{"compound": "SnSc4AsSe2", "space_group": "P2/m, No. 10", "method": "DFT (r2SCAN)", "PDOS(EF) of scandium 3d orbitals per eV per atom of Sc": 0.48, "PDOS(EF) of tin 5s orbitals per eV per atom of Sn": 0.002, "PDOS(EF) of tin 5p orbitals per eV per atom of Sn": 0.15, "PDOS(EF) of arsenic 4s orbitals per eV per atom of As": 0.003, "PDOS(EF) of arsenic 4p orbitals per eV per atom of As": 0.052, "PDOS(EF) of selenium 4p orbitals per eV per atom of Se": 0.052}
{"compound": "OsV10", "space_group": "C2/m, No. 12", "method": "DFT (r2SCAN)", "mean Os-site bond distance (CN = 8) [Å]": 2.581}
{"compound": "NbCs3F8", "space_group": "P63mc, No. 186", "method": "DFT (r2SCAN)", "electron density-of-states effective mass [m_e]": 45, "electron effective density of states (Nc) at 300 K [per cm³]": 7.6e+21, "energy of the next conduction band above the lowest one [eV]": 0.00, "hole effective mass [m_e]": 14, "mdh* [m_e]": 14, "Nv at 300 K [per cm³]": 1.3e+21}
{"compound": "WCd2MgO6", "space_group": "R3, No. 146", "system": "under an applied pressure of 5 GPa", "method": "DFT (PBEsol)", "wavenumber of the lowest-lying optical phonon at the Brillouin zone centre (negative if imaginary) [1/cm]": 11.67, "⟨ε∞⟩": 5.585, "orientationally averaged refractive index in the long-wavelength limit": 2.363, "birefringence (ne − no)": -0.026}
{"compound": "Y4PdTe2Se", "space_group": "P2/m", "method": "r²SCAN+rVV10", "g(EF) [per eV per atom]": 0.54}
{"compound": "Pd7MnSb2As2", "space_group": "I4/mmm, No. 139", "method": "DFT (r2SCAN)", "density of states at the Fermi level with spin-orbit coupling [per eV per atom]": 0.38}
{"compound": "GdInCl6", "space_group": "C2", "method": "r²SCAN+rVV10", "effective electron mass at 18° to the a* axis [m_e]": 34}
{"compound": "TiCaSe2", "space_group": "R-3m, No. 166", "method": "DFT (r2SCAN)", "largest site-resolved magnetic moment [Bohr magnetons]": 1.43, "saturation magnetic polarisation Js [T]": 0.00, "energy change from FM to the most stable non-FM ordering [meV per magnetic atom]": -67}
{"compound": "GaAlFe2Cr4", "space_group": "Pmmm, No. 47", "system": "1/1 superlattice", "method": "SOGGA", "remark": "doubtful: it includes the strain energy of another functional's geometry", "ΔHf [eV per atom]": -0.11}
{"compound": "SnZnSb2", "space_group": "P3m1, No. 156", "method": "r²SCAN+rVV10", "bulk modulus K [GPa]": 48, "lab value": "SnZnSb2 (I-42d): bulk modulus = 52.6 GPa (polycrystal, from pulse-echo speeds of sound extrapolated to zero porosity)"}
{"compound": "Ta5VRhNi", "space_group": "Pmm2", "method": "AM05", "remark": "doubtful: it includes the strain energy of another functional's geometry", "E_mix (ref. V6RhNi and Ta6RhNi, both Pm-3) [meV per atom]": 24.03}
{"compound": "Mg6MnVO8", "space_group": "P4/mmm", "method": "DFT (r2SCAN)", "Curie-Weiss temperature θCW [K]": -649}
{"compound": "Mn5LaSr4O13", "space_group": "Pm, No. 6", "method": "r²SCAN+U and HSE06", "remark": "signs depend on the cell's orientation", "piezoelectric strain tensor component d31 [pC/N]": -0.4, "piezoelectric strain tensor component d32 [pC/N]": -0.3, "piezoelectric strain tensor component d33 [pC/N]": 1.2, "piezoelectric strain tensor component d35 [pC/N]": 0.2}
{"compound": "Cs2UBr6", "space_group": "Fm-3m", "method": "r²SCAN+U", "remark": "without LO-TO splitting", "ω_max(Γ) [1/cm]": 187, "lab value": "highest zone-centre phonon = 197 cm⁻¹ (A1g mode)"}
{"compound": "MnS", "space_group": "R-3m, No. 166", "method": "r²SCAN+rVV10", "energy gain of the lowest magnetic state found (collinear or noncollinear) over the trial's own order [meV per magnetic atom]": 0.0, "non-collinear energy gain ΔE at fixed cell and atomic positions [meV per magnetic atom]": 2.3, "noncollinear (NCL) energy gain ΔE vs. the lowest collinear (CL) state [meV per magnetic atom]": 0.0, "E(lowest coplanar or collinear) − E(noncoplanar) [meV per magnetic atom]": 0.0, "stabilisation of the most favourable collinear or non-collinear magnetic structure with respect to FM [meV per magnetic atom]": 281, "net magnetization after relaxing the spin orientations [T]": 0.00}
{"compound": "RuSrO3", "space_group": "C2/m, No. 12", "system": "at a temperature of 600 K", "method": "DFT (r2SCAN)", "median speed of heat-carrying phonons along the highest-κ direction [km s⁻¹]": 2.7, "median relaxation time of heat-carrying phonons along the highest-κ direction [ps]": 2.2}
{"compound": "luzonite-type Ga3InAs4", "system": "In-site Sn, at the allowed chemical potentials that minimize its formation energy", "method": "r²SCAN+rVV10 with HSE06 band edges", "remark": "further charges may be stable", "defect formation energy at the valence band maximum (q = +1) [eV]": -0.56, "defect formation energy at the valence band maximum (q = 0) [eV]": 0.43}
{"compound": "amorphous 52.7B2O3·47.3CaO", "method": "r²SCAN+rVV10", "remark": "a learned potential made the glass", "volumetric mass density [g/cm3]": 2.57}
{"compound": "β-Ga2O3", "system": "interstitial Al diffusion, triply positive", "method": "DFT (r2SCAN)", "remark": "this method missed its lab check", "activation energy for migration along [0 0 1] [eV]": 0.75}
{"compound": "AlZn2Au2MgSc2", "space_group": "P-4m2, No. 115", "method": "DFT (r2SCAN)", "minimum gold–aluminum bond distance d_min [Å]": 2.79, "minimum scandium–gold bond distance d_min [Å]": 2.79, "minimum scandium–zinc bond distance d_min [Å]": 2.81, "minimum magnesium–zinc bond distance d_min [Å]": 2.84}
{"compound": "Ca4Ag2Ge", "space_group": "R-3m", "method": "DFT (r2SCAN)", "avg. Bader vol. (Ca) [Å^3]": 16.7, "avg. Bader vol. (Ag) [Å^3]": 44.6, "avg. Bader vol. (Ge) [Å^3]": 37.1}
{"compound": "V2CAs MAX phase", "method": "RPBE", "longitudinal wave velocity vl [km s⁻¹]": 7.20, "transverse sound speed cT [km s⁻¹]": 4.10, "T_Debye [K]": 587, "lab value": "Debye temperature = 444 K (211 MAX phase, calorimetric)"}
{"compound": "Co8TaTi3", "space_group": "P-4m2, No. 115", "method": "PET-OMat-S (machine-learned potential)", "isotropic shear modulus μ (Hill approximation) [GPa]": 100.1, "modulus of elasticity (Hill average) [GPa]": 254.6, "C11 [GPa]": 329.3, "C12 [GPa]": 97.09, "C13 [GPa]": 131.5, "C33 [GPa]": 295.9}
{"compound": "Bi2Se3 (0001) [R-3m] on InAs (111)A [F-43m]", "method": "r²SCAN+rVV10", "work of separation [J m⁻²]": 0.47, "minimum atom–atom distance between film and substrate [Å]": 2.89}
{"compound": "Nb2LuYO8", "space_group": "C2, No. 5", "method": "MACE-MPA-0 (machine-learned potential)", "ΔHf [eV per atom]": -3.28}
{"compound": "TaNb2MoS2", "space_group": "P4mm", "method": "DFT (PBEsol)", "G [GPa]": 84, "Young modulus [GPa]": 203}
{"compound": "RhF3", "space_group": "Fd-3m, No. 227", "method": "DFT (r2SCAN)", "splitting of the top two valence bands [eV]": 0.00}
{"compound": "hexagonal WC", "space_group": "P-6m2, No. 187", "method": "hybrid DFT (HSE06)", "density of electronic states g(E) within roughly 0.2 eV on either side of the Fermi level [states/eV per atom]": 0.088}
{"compound": "Cs(NH3)NH2", "space_group": "Pnma", "system": "holes", "method": "r²SCAN + SOC", "remark": "The holes are so heavy that they may hop rather than move in bands, which the calculation assumes", "absolute Seebeck coefficient S(T = 600 K) at doping level N = 1e+18 cm⁻³ [μV K⁻¹]": 807, "absolute Seebeck coefficient S(T = 600 K) at doping level N = 1e+19 cm⁻³ [μV K⁻¹]": 608, "absolute Seebeck coefficient S(T = 600 K) at doping level N = 1e+20 cm⁻³ [μV K⁻¹]": 409, "absolute Seebeck coefficient S(T = 600 K) at doping level N = 1e+21 cm⁻³ [μV K⁻¹]": 205}
{"compound": "HfSeH2", "space_group": "R-3m", "system": "-2% biaxial strain in the (0001) plane", "method": "MACE-MPA-0+D3(BJ) (machine-learned potential)", "wavenumber of the lowest-lying optical phonon at the Brillouin zone centre (negative if imaginary) [1/cm]": 50.84}
{"compound": "SnAgHf4N2", "space_group": "P-6m2, No. 187", "method": "PET-OMat-S (machine-learned potential)", "wavenumber of the lowest-lying optical phonon at the Brillouin zone centre (negative if imaginary) [1/cm]": 43.06}
{"compound": "Ir2RhV3", "space_group": "P4/mmm, No. 123", "method": "DFT (r2SCAN)", "total spin mag. moment incl. SO coupling [μB per formula unit]": 1.61}